DFT results

Br₂CrPb₂S₂ in I4/mmm, #139
functional: r2SCAN+rVV10
ΔEf: -0.8 eV per atom

tetragonal NaTaO3 in P4/mbm
functional: DFT-r2SCAN
ΔEf: -2.9 eV per atom
experiment: NaTaO3 (orthorhombic perovskite, Pnma): formation enthalpy = -1378 kJ/mol (powder, 298 K, oxide melt solution calorimetry with thermochemical cycle)

magnesium tin nitride (MgSnN₂) in I4̄2d, #122
functional: DFT-r2SCAN
ΔEf: -0.5 eV per atom

As₂CoCsMn in P4/mmm, #123
functional: DFT-r2SCAN
ΔEf: -0.5 eV per atom

Gd2Fe15Al2 in R-3m
functional: PBE+U
ΔEf: -0.1 eV per atom

potassium tetrachloridoferrate(III) (KFeCl₄) in I4₁/a, #88
functional: r2SCAN+rVV10
ΔEf: -1.6 eV per atom

AgAlCd₂Se₄ in I4̄2m, #121
functional: r2SCAN+rVV10
ΔEf: -0.7 eV per atom

CdGaInSe₄ in I4̄, #82
functional: DFT-r2SCAN
ΔEf: -0.7 eV per atom

zinc-blende aluminium arsenide
functional: DFT-PBEsol
ΔEf: -0.4 eV per atom
experiment: formation enthalpy = -116.3 kJ/mol (cubic, 298 K)

HfBeZn in P-6m2
functional: DFT-r2SCAN
ΔEf: -0.2 eV per atom

Be₂N₂Sr in I4/mcm, #140
functional: DFT-PBE
ΔEf: -1.0 eV per atom

CsSbTe₂ in R3m, #160
functional: r2SCAN+rVV10
ΔEf: -0.6 eV per atom

Mg2Mo3O8 in P63mc
functional: DFT-r2SCAN
ΔEf: -2.4 eV per atom

Ge₂LiPdY in I4̄m2, #119
functional: DFT-r2SCAN
ΔEf: -0.8 eV per atom

KW3O9 in P6/mmm
functional: r2SCAN+rVV10
ΔEf: -2.4 eV per atom

potassium metaplumbate (K₂PbO₃) in C2/m, #12
functional: r2SCAN+rVV10
ΔEf: -1.5 eV per atom

B₄GaNbTa₂ in P3m1, #156
functional: DFT-r2SCAN
ΔEf: -0.7 eV per atom

O₅STc in Pna2₁, #33
functional: DFT-r2SCAN
ΔEf: -1.4 eV per atom

lithium metaantimonate (LiSbO₃) in Pnna, #52
functional: DFT-r2SCAN
ΔEf: -1.9 eV per atom

potassium copper trifluoride (KCuF₃) in P4/mbm, #127
functional: DFT-PBE
ΔEf: -2.1 eV per atom

rock-salt silver(I) chloride
functional: vdW-DF-cx
ΔEf: -0.5 eV per atom
experiment: formation enthalpy = -127 kJ/mol (cubic, 298 K)

BaPt₃Se₄ in P4/m, #83
functional: DFT-r2SCAN
ΔEf: -0.9 eV per atom

HMn₃Ni in P4̄m2, #115
functional: DFT-r2SCAN
ΔEf: -0.1 eV per atom

tungstic oxide (WO₃) in Cc, #9
functional: DFT-r2SCAN
ΔEf: -2.3 eV per atom
experiment: WO3 (P21/c): formation enthalpy = -842.9 kJ/mol